Computed values

1. MgCdZn2O4 (I-42m), (110) surface, ending in MgCdO2 over O, from the bulk band edges: r2SCAN surface electron affinity 4.01 eV
2. GaSiPS (P3m1, #156), temperature: 300 K: r2SCAN+rVV10 lattice thermal conductivity within one 100 nm grain (a) 24 W/(m K), lattice thermal conductivity within one 100 nm grain (b) 24 W/(m K), lattice thermal conductivity within one 100 nm grain (c) 1.0 W/(m K)
3. Mg2ZnAs2 (P3m1), (10-10) surface, ending in half a plane of Mg over MgAs, from the bulk band edges: HSE06 surface ionization energy 3.64 eV
4. InRb$_6$P$_3$S$_{14}$ (C2/c, #15), point defect V$_\text{Rb}$, 8f site, fractional coordinates 0.09, 0.12, 0.09: r2SCAN+rVV10 with HSE06 band edges (remark: further charges may be stable) zero phonon line (electron capture at charge 0) 2.17 eV, relaxation energy (electron capture at charge 0) 0.84 eV, mean phonon energy (electron capture at charge 0) 38 meV, lower bound on the Huang Rhys factor (electron capture at charge 0) 22.0, classical barrier to nonradiative capture (electron capture at charge 0) 0.52 eV, emission peak if radiative (electron capture at charge 0) 1.33 eV
5. TaY$_3$B$_7$ (Cmcm, #63): r2SCAN volume 12.3 Å³/atom
6. Pt$_4$ScLa$_2$Si$_3$ (P$\bar{4}$m2, #115): r2SCAN plasma frequency 3.47 eV, rms Fermi velocity 3.33 ×10⁵ m/s, resistivity times mean free path 16.8 ×10⁻¹⁶ Ω m², lowest plasma frequency 2.52 eV, highest plasma frequency 3.86 eV, resistivity times mean free path along best axis 13.7 ×10⁻¹⁶ Ω m²
7. PbIn$_2$F$_4$ (I4/mmm, #139): HSE06 calculated band gap 1.21 eV
8. Ni$_2$NbTeSe$_2$ (P2$_1$/m, #11): r2SCAN+rVV10 absorption of a small sphere in water (400 to 700 nm) 12 μm²/μm³, absorption of a small sphere in water (700 to 1350 nm) 4.4 μm²/μm³
9. AgAu (P$\bar{3}$m1, #164), point defect He$_\text{i}^{×}$, Au-rich environment, 36 atoms per supercell: r2SCAN+rVV10 (remark: doubtful: it includes the strain energy of another functional's geometry) formation energy 2.95 eV
10. Zr2TiNi (P4/mmm): r2SCAN density of states within about 0.2 eV of the Fermi level 1.011 states/eV per atom, mean Fermi velocity 2.814 10⁵ m/s, shear modulus (Hill average) 43.17 GPa, Young's modulus (Hill average) 115.6 GPa, elastic constant C11 197.6 GPa, elastic constant C12 70.58 GPa
11. ordered Mg$_{0.5}$Hg$_{0.25}$Zn$_{0.25}$S (I$\bar{4}$2m, #121): r2SCAN mean longitudinal polar phonon 33 meV
12. SnNiCeH (Pnma, #62): r2SCAN volume 16.8 Å³/atom [lab value: SnNiCeH (Pna21): volume 16.80 Å³/atom (diffraction)]